formula  space group  case  expt.  method  remark  result
tetragonal Co₂GaV  P4/mmm, #123  -  Co2GaV (Fm-3m): saturation moment per atom 0.48 μB  LDA  -  net magnetization 0.33 μ_B/atom
monoclinic BaH₄O₂Br₂  C2/m, #12  -  -  PBEsol  -  cell volume per atom 23.4 A^3/atom
tetragonal Cu₂Hf₂Mg  P4/mbm, #127  -  -  r2SCAN  -  nearest-neighbour Cu–Cu distance 2.55 Å; shortest Hf–Cu bond length 2.70 Å; shortest Mg–Cu bond length 2.83 Å
V (110) deposited on LaScO₃ (001)  -  -  -  r2SCAN+rVV10  this method failed a lab check: a work of adhesion's change between two substrates  interfacial cleavage energy 2.52 J m-2; min(W_sep, 2γ_metal) 2.52 J m-2; contact angle θ 98.0 degrees
monoclinic Pt₃Ba₂O₈  C2/m, #12  -  -  r2SCAN  -  Fröhlich coupling constant α for electrons 3.37; electron polaron binding energy 142 meV; electron polaron effective mass 7.3 m_e; Fröhlich α (holes) 2.87; E_b (hole polaron) 123 meV; polaron-renormalised hole mass 5.4 m_e
orthorhombic GaAu₇Ge₂  Cmmm, #65  -  -  r2SCAN  -  electric field gradient V_zz at Ga 5.65 ×10²¹ V/m²; EFG asymmetry parameter η at the Ga site 0.17; Ga quadrupolar coupling magnitude 23.4 MHz; highest zero-field quadrupole resonance frequency of the Ga nuclei 11.7 MHz; electric field gradient V_zz at Ge 8.80 ×10²¹ V/m²
Ca3BN3  P4/mmm  at 600 K  -  r2SCAN  -  frequency below which phonons contribute 50% of κ_L 112 cm-1; frequency below which phonons contribute 90% of κ_L 270 cm-1
CuPtTeO6  C2/c  -  -  r2SCAN  -  absolute local spin moment on Cu including SOC 0.68 μB
Pb4Sn2VSbO13  P21  (001) surface  -  r2SCAN  -  surface ionization energy 6.11 eV
cubic Ir₃Fe  Pm3̄m, #221  -  -  r2SCAN  -  d ln M/d ln V 0.81; bulk modulus −V(∂P/∂V) 305 GPa
cubic HfTe₃O₈  Ia3̄, #206  -  -  r2SCAN  -  heat of formation -1.77 eV/atom
cubic MoNa₂O₄  Fd3̄m, #227  -  -  r2SCAN  -  average net Bader charge per Na atom 0.89 e; average net Bader charge per Mo atom 2.71 e; average net Bader charge per O atom -1.12 e
Co3Ni2Pd2  C2/m  -  -  r2SCAN  -  nearest-neighbour Co–Co distance 2.36 Å; shortest Co–Ni bond length 2.41 Å; shortest Co–Pd bond length 2.56 Å
orthorhombic Ag₂PdLa₅  Pbam, #55  -  -  r2SCAN  -  density of states at the Fermi level 1.10 per eV per atom
orthorhombic ZnRuLaSr₃O₈  Amm2, #38  (100)-plane biaxial strain: -0.8%  -  r2SCAN  -  longest O–X distance (X = first-shell neighbor) 2.365 Å; (100) out-of-plane strain 0.730 %
monoclinic Ge₂SeTe  P2₁/m, #11  -  -  r2SCAN+rVV10  -  cell volume per atom 25.7 A^3/atom
cubic Bi₄Au₃Y₃  I4̄3d, #220  -  -  r2SCAN+rVV10  -  electron effective mass 0.19 m_e
orthorhombic Ni₂Y₃Ge₂  Immm, #71  -  -  r2SCAN  -  R at λ = 450 nm 39 %; R at λ = 550 nm 48 %; R at λ = 633 nm 53 %; R at λ = 650 nm 54 %
monoclinic BiSn₂AgNi₃  Cm, #8  (010)-oriented surface, 10.4 Å thick  -  r2SCAN  -  work function 4.47 eV
Cr3Si-type PtNb₃  -  -  superconducting temperature 10.9 K (A15)  PBEsol with spin–orbit coupling  -  electron–phonon coupling constant λ 1.35; relative contribution of the three lowest phonon branches to λ 33 %; T_c 15 K; anisotropic T_c 16 K; critical temperature T_c estimated with McMillan's equation 15 K; Allen-Dynes superconducting critical temperature 16 K
orthorhombic U₃O₈  Cmmm, #65  -  -  PBEsol  -  net magnetization 0.18 μ_B/atom
tetragonal AgBS₂  I4̄2d, #122  -  -  r2SCAN  -  Ag RMS displacement per axis at 0 K 0.050 Å; B RMS displacement per axis at 0 K 0.059 Å; S RMS displacement per axis at 0 K 0.048 Å
BaAgZn2  R-3m  -  -  LDA  -  cell volume per atom 23.6 A^3/atom
cubic MoMgBa₂O₆  Fm3̄m, #225  vacant molybdenum site (Va(Mo))  -  r2SCAN with HSE06 band edges  -  number of unpaired electrons in the +4 charge state 0.00; number of unpaired electrons in the +3 charge state 1; number of unpaired electrons in the +1 charge state 1; number of unpaired electrons in the 0 charge state 0.00; number of unpaired electrons in the -1 charge state 1